HgCdTe2 (space group P3m1), at 300 K by r2SCAN+rVV10 → third- to second-order force ratio F3/F2 in percent at classical thermal displacements 26, percentage share of four-phonon interactions in the scattering of heat-conducting phonons 47, percentage of κ_lat carried by phonon coherences 7
Ba3PtAl10O20 (space group C2/m) by r²SCAN → energy above the convex hull 0.0 meV per atom, E_coh per atom 6.17 eV per atom, mass density 4.68 g/cm3, heat of formation with spin-orbit effects included -3.102 eV per atom
SnSe (stannous selenide) (space group I4/m), P = 2 GPa by HSE → volume change -11.20 %
Li2O (dilithium oxide) (space group Pnma), (001) in-plane biaxial strain of -2.4% by rigid-ion Morse (force field) → atomic volume 8 Å³/atom [experiment: unstrained Li2O (Fm-3m): volume = 8.22 Å³/atom (diffraction)]